r2SCAN meta-GGA gives a neutral vacancy on the O sublattice (V_{O}) (3-fold site) in rhombohedral Ni4ZnO8 (R-3m) (26-site supercell) (remark: not the ground state; doubtful: the average over energy may be far from the value at the Fermi level itself, and can even change the other way) a density of states within about 0.4 eV of the Fermi level of 0.242 states/eV per atom and a spin polarisation near the Fermi level of 66.04 %.
r2SCAN meta-GGA predicts that the (0001) face of rhombohedral Zn3Al5Re4O11N5 (R3m) (remark: may be polar) has a surface energy of 2.22 J/m2.
r2SCAN meta-GGA predicts that monoclinic HfGe2O6 (C2/c) has a mean Bader basin volume (Hf) of 10.3 Å³, a mean Bader basin volume (Ge) of 7.6 Å³ and a mean Bader basin volume (O) of 16.3 Å³.
r2SCAN+U shifted to the HSE06 gap gives rhombohedral CoPuF6 (R-3) a refractive index at 589 nm (across c) of 1.65 and a refractive index at 589 nm (along c) of 1.73.
B3PW91 predicts that orthorhombic UO2Br (Cmcm) (under uniaxial strain of +1.6% in the [100] direction) has a net moment of 0.25 μB/atom.
r2SCAN meta-GGA predicts that triclinic Cu3TaNbO8 (P1) has a mean electron mass of 3.20 m_e.
r2SCAN meta-GGA gives Ti2Ni3Ir3 (Pmmm) a states at the Fermi level per eV per atom of its element (Ti 3d) of 0.20, a states at the Fermi level per eV per atom of its element (Ni 3d) of 0.61 and a states at the Fermi level per eV per atom of its element (Ir 5d) of 0.56.
r2SCAN+SOC predicts that holes in D022 TaAl3 (remark: The undoped crystal's own electrons and holes change the coefficient by 10 μV/K or more up to 10²¹ per cm³ at 300 K, up to 10²¹ at 600 K and up to 10²¹ at 900 K, and the second set's often at heavier doping and lower temperature too. Those values, of which some even have their sign reversed, hang on the overlap, and on giving electrons and holes the same relaxation time. HSE06 gives these bands no gap) has a highest power factor over relaxation time (300 K) of 8.0 ×10¹⁰ W/(m K² s), a highest power factor over relaxation time (600 K) of 12 ×10¹⁰ W/(m K² s) and a highest power factor over relaxation time (900 K) of 13 ×10¹⁰ W/(m K² s).
HSE06 hybrid DFT gives hexagonal BaCuAs (P-6m2) (remark: without LO-TO splitting) a top optical phonon of 177 cm-1.
TM predicts that a 2D slab of Ti2PSe2 has a density of states within about 0.2 eV of the Fermi level of 0.395 states/eV per atom.
HSE06 hybrid DFT gives monoclinic NaAgFeBr5 (C2/c) a computed band gap of 1.60 eV.
r2SCAN+U predicts that trigonal TlCdMoF6 (P-31c) has an other spins edge below the valence band top of 1.43 eV and an other spins edge above the conduction band bottom of 0.05 eV.
r2SCAN meta-GGA gives La2Ir3AgAs4 (P-4m2) (remark: metallic, and in good metals electrons carry most of the heat) a bulk over shear modulus of 2.85, a longitudinal sound speed of 4.36 km/s, a transverse sound speed of 2.13 km/s, a mean sound speed of 2.39 km/s, a Debye temperature of 265 K and a minimum lattice thermal conductivity of 0.66 W/(m K).
r2SCAN+U+rVV10 predicts that triclinic CuPuH2Cl8 (P-1) has a site moments (Cu) of -0.59 μB and a site moments (Pu) of 3.87 μB.
r2SCAN with HSE06 band edges gives a Zr atom occupying an Y lattice site (Zr_{Y}) in cubic KY3F10 (remark: further charges may be stable) a transition level above valence band (+1/0) of 7.11 eV, a transition level below conduction band (+1/0) of 2.06 eV, a transition level above valence band (0/-1) of 8.22 eV, a transition level below conduction band (0/-1) of 0.95 eV, a transition level above valence band (-1/-3) of 8.61 eV and a transition level below conduction band (-1/-3) of 0.55 eV.
r2SCAN+U predicts that CrMoF6 (R-3) (at 300 K) has a lattice thermal conductivity within one 100 nm grain (a) of 6.8 W/(m K), a lattice thermal conductivity within one 100 nm grain (b) of 6.8 W/(m K) and a lattice thermal conductivity within one 100 nm grain (c) of 9.7 W/(m K).
r2SCAN meta-GGA gives Hf2Co3Ir (R-3m) an interband ε2 (0.5 eV) of 65, an interband ε2 (0.75 eV) of 52, an interband ε2 (1 eV) of 53, an interband ε2 (1.25 eV) of 36, an interband ε2 (1.5 eV) of 32 and an interband ε2 (2 eV) of 30.
r2SCAN+U gives cubic Cu6AmO8Cl (Fm-3m) a sunlight absorbed by an opaque piece of 79 %, a daylight through a 10 nm film of 66 % and a mean interband ε2 from 800 to 2500 nm of 3.4.
r2SCAN+rVV10 gives an orthorhombic ScGe2 (010)/hexagonal Ru (10-10) stack a work of separation of 4.53 J/m², a shortest distance across of 2.39 Å and a contact potential of 0.283 eV.
HSE06 hybrid DFT gives tetragonal Sn4S2SeTe (P4mm) (with the lattice vectors of Pb4S2SeTe) a computed smallest direct gap of 0.490 eV.
r2SCAN meta-GGA predicts that K2MgPu3O12 (P-1) has an effective density of valence states at 300 K of 1.1e+21 per cm³, a distance to the next valence band of its spin of 0.60 eV and a distance to the valence top of the other spin of 0.72 eV.
r2SCAN meta-GGA predicts that Zr5Ru4Cu (P4/mmm) has an electrons per atom (filled shells, Zr 4d) of 2.9, a band centre from the Fermi level (filled shells, Zr 4d) of -2.71 eV, an electrons per atom (filled shells, Ru 4d) of 7.4, a band centre from the Fermi level (filled shells, Ru 4d) of -2.72 eV, an electrons per atom (filled shells, Cu 3d) of 9.6 and a band centre from the Fermi level (filled shells, Cu 3d) of -3.32 eV.
r2SCAN meta-GGA predicts that Pd8AsTe2 (C2/m) has a plasma frequency of 3.72 eV, a rms Fermi velocity of 5.00 ×10⁵ m/s, a resistivity times mean free path of 18.9 ×10⁻¹⁶ Ω m², a lowest plasma frequency of 2.59 eV, a highest plasma frequency of 4.31 eV and a resistivity times mean free path along best axis of 14.7 ×10⁻¹⁶ Ω m².
r2SCAN meta-GGA predicts that monoclinic NaEuP2O7 (P21/c) has a largest spin moment within a sphere of 5.98 μB and a best other order less best altermagnet of -0.5 meV per magnetic atom.
r2SCAN meta-GGA predicts that C14 Laves phase NbCo2 has a mean phonon frequency (Nb) of 137 cm-1 and a mean phonon frequency (Co) of 196 cm-1.
r2SCAN meta-GGA gives monoclinic Ba4SrBi3O12 (C2/m) an interband ε2 (3 eV) of 1.5 and an interband ε2 (5 eV) of 1.1.
r2SCAN meta-GGA gives the (100) surface of rock-salt CaS (Fm-3m) (ending in CaS over CaS) an outer atoms move out from slab middle (Ca) of -0.07 Å and an outer atoms move out from slab middle (S) of 0.02 Å.
r2SCAN meta-GGA predicts that hexagonal LaAgGa (P-6m2) (remark: metallic, and in good metals electrons carry most of the heat) has a bulk over shear modulus of 2.47, a longitudinal sound speed of 3.69 km/s, a transverse sound speed of 1.89 km/s, a mean sound speed of 2.12 km/s, a Debye temperature of 219 K and a minimum lattice thermal conductivity of 0.50 W/(m K).
Experiment gives CoCl2 (R-3m) a formation enthalpy of -77.8 kcal/mol (298 K). HSEsol gives CdCl2-type CoCl2 (R-3m) an energy of formation of -1.24 eV/atom.
r2SCAN+D3(BJ) predicts that rhombohedral KInBr3 (R3) has an energy of formation of -1.52 eV/atom.
Experiment gives AlH3 (Pnnm) a volume of 9.52 Å³/atom (293 K, diffraction). r2SCAN meta-GGA predicts that alpha-AlH3 has a volume of 8.3 Å³/atom.
r2SCAN+U shifted to the HSE06 gap predicts that rhombohedral Cs2NaTi3F12 (R-3m) has a refractive index at 589 nm (across c) of 1.48 and a refractive index at 589 nm (along c) of 1.53.